First-principles data

## Mg3NF3 (space group Pm-3m), (111) biaxial strain, ε = +1.2%
PBE results
average volume per atom: 11.5 Å³/atom
lab value: unstrained Mg3NF3 (Pm-3m): volume = 10.71 Å³/atom (diffraction)

## V2BiLuO8 (space group I-4m2)
r2SCAN+rVV10 results
average volume per atom: 13.4 Å³/atom

## Zn3Mg2SeS4 (space group I-4m2)
r2SCAN results
average volume per atom: 21.4 Å³/atom

## TiZrC (space group R3m)
r2SCAN results
average volume per atom: 15.2 Å³/atom

## LaHgI5 (space group Pm)
r2SCAN+rVV10 results
average volume per atom: 43.6 Å³/atom

## L21 AlNi2Sc
PBEsol results
average volume per atom: 13.4 Å³/atom

## Ba2MgB2O6 (space group R-3m)
HSE06 results
average volume per atom: 12.5 Å³/atom
lab value: volume = 12.38 Å³/atom (diffraction)

## stannite ZnCu2GeSe4 (space group I-42m)
PBEsol results
average volume per atom: 21.5 Å³/atom
lab value: volume = 21.73 Å³/atom (diffraction)

## AlTiC2 (space group R-3m)
r2SCAN results
average volume per atom: 9.9 Å³/atom

## Zn4NiSr5 (space group P-1)
r2SCAN results
average volume per atom: 30.2 Å³/atom

## NaAsSe2 (space group Cc)
r2SCAN+rVV10 results
average volume per atom: 25.8 Å³/atom
lab value: NaAsSe2 (Pc): volume = 25.47 Å³/atom (100 K, diffraction)

## SrKSb (space group P63/mmc)
r2SCAN+rVV10 results
average volume per atom: 34.6 Å³/atom

## RbLaO2 (space group R-3m), at 5 GPa
AM05 results
average volume per atom: 18.4 Å³/atom
lab value: RbLaO2 (R-3m) at ambient pressure: volume = 19.82 Å³/atom (diffraction)

## TlSbO3 (space group R-3)
HSE06 results
average volume per atom: 20.5 Å³/atom
lab value: TlSbO3 (P6322): volume = 17.40 Å³/atom (diffraction)

## rocksalt PbTe, at 0.5 GPa
RPBE results
average volume per atom: 36.0 Å³/atom
lab value: PbTe (Fm-3m) at ambient pressure: volume = 33.60 Å³/atom (diffraction)

## VO2F (space group P31)
r2SCAN+U results
average volume per atom: 12.0 Å³/atom

## Si2As2O7 (space group P321)
r2SCAN+rVV10 results
average volume per atom: 15.9 Å³/atom

## AlNaSi3O8 (space group C2)
r2SCAN results
average volume per atom: 14.3 Å³/atom
lab value: AlNaSi3O8 (P-1): volume = 12.77 Å³/atom (diffraction)

## vacancy-ordered double perovskite Cs2SnCl6 (space group Fm-3m), at 3 GPa
PBEsol results
average volume per atom: 26.3 Å³/atom
lab value: Cs2SnCl6 (Fm-3m) at ambient pressure: volume = 30.97 Å³/atom (diffraction)

## Cs4MoRe2O12 (space group I-42d)
r2SCAN results
average volume per atom: 24.1 Å³/atom

## ordered Mg0.5Zn0.5O (space group Cm), uniaxially strained by -1% along [100]
PET-MAD-S 1.6 (machine-learned potential) results
average volume per atom: 11.8 Å³/atom

## L12 Al3Sc, (110) biaxial strain, ε = -4.5%
LDA results
average volume per atom: 15.4 Å³/atom

## ThGeI6 (space group P-31c)
r2SCAN+rVV10 results
average volume per atom: 42.4 Å³/atom

## AlO(OH) (space group Pmn21)
PBEsol results
average volume per atom: 7.0 Å³/atom
lab value: volume = 7.05 Å³/atom (diffraction)